DFT results

1. ferrous chloride (P31m, No. 157): r2SCAN+rVV10 calculated Eg 1.12 eV
2. HfMoCo2Si2 (Pmc21, No. 26): TPSS calculated Eg 0.00 eV
3. scandium pyrogermanate (P41212, No. 92): HSE06 calculated Eg 5.93 eV
4. BeHgS2 (R3m, No. 160), +1.2% strain applied along the [0001] axis: HSE06@PBE calculated Eg 1.75 eV
5. Ba2LaNbO6 (Fm-3m, No. 225): LDA calculated Eg 3.06 eV
6. YSBr (Pmmn, No. 59): HSE06 calculated Eg 3.92 eV
7. cotunnite-type strontium chloride: HSE06 calculated Eg 6.73 eV [experiment: SrCl2 (Fm-3m): band gap 7.5 eV]
8. rock-salt zinc oxide: GW (G₀W₀@PBE) calculated Eg 2.30 eV [experiment: ZnO (P63mc): band gap 3.34 eV]
9. Na4BaAsP (R3m, No. 160): HSE06 calculated Eg 1.42 eV
10. RbBaBO3 (C2/m, No. 12): DD-r2SCANH with spin-orbit coupling calculated Eg 6.60 eV
11. Pt4Ag5 (I4/mmm, No. 139): r²SCAN calculated Eg 0.00 eV
12. Cs2SnSb2 (Ibam, No. 72): HSE06 calculated Eg 1.23 eV
13. Ti3Nb3HgIn (R3, No. 146): PBEsol calculated Eg 0.00 eV
14. bismuth oxyselenide (I4/mmm, No. 139), under biaxial strain of +2.25% in the (001) plane: PBEsol calculated Eg 0.15 eV
15. ordered Rb0.25K0.75Cl (Im-3m, No. 229): PBE0 calculated Eg 6.91 eV
16. Rb2(NO2)Cl (Pmn21, No. 31): HSE06+D3 calculated Eg 4.57 eV
17. CsSrCl3 (Pnma): r²SCAN calculated Eg 6.04 eV
18. yttrium phosphide (Fm-3m, No. 225): PBE calculated Eg 0.00 eV [experiment: band gap 1.0 eV]
19. HgICl (I212121, No. 24): HSE06+D3 calculated Eg 2.73 eV
20. trifluorosilanol (C2221, No. 20): HSE06 calculated Eg 8.90 eV
21. CsAuS (Pmma, No. 51): HSE06 calculated Eg 2.44 eV
22. AgVCl6 (R-3, No. 148): r²SCAN calculated Eg 0.55 eV
23. antifluorite lithium selenide (Fm-3m, No. 225): GW (G₀W₀@PBEsol) calculated Eg 4.34 eV
24. Zr5OsC3 (P4/nmm, No. 129): r²SCAN calculated Eg 0.00 eV
25. Li4Pt3O8 (R-3m): G0W0 with spin-orbit coupling calculated Eg 3.39 eV
26. CaMg2Bi2 (P-3m1, No. 164): HSE06@PBE calculated Eg 1.17 eV
27. AgF3 (P6122): DD-r2SCANH with spin-orbit coupling calculated Eg 2.08 eV
28. boron oxyfluoride (Pca21, No. 29): DD-r2SCANH calculated Eg 14.64 eV
29. Sc4YAlN6 (C2/m, No. 12): HSE06+D3(BJ) calculated Eg 1.24 eV
30. ScAl2N3 (P3m1, No. 156), +1% strain applied along the [0001] axis: PBE+D2 calculated Eg 2.97 eV
31. boron nitride (P-6m2, No. 187), under biaxial strain of -1.5% in the (0001) plane: GW (G₀W₀@PBE) calculated Eg 6.07 eV [experiment: unstrained BN (P-6m2): optical gap 6.04 eV (deep-UV cryogenic micro-photoluminescence of the exciton)]
32. epsilon-gallium telluride, two-dimensional crystal, 3-layer: HSE06@PBE calculated Eg 1.30 eV [experiment: GaTe (C2/m): band gap 1.67 eV (nanostructure, 4 layers, room-temperature photoluminescence peak)]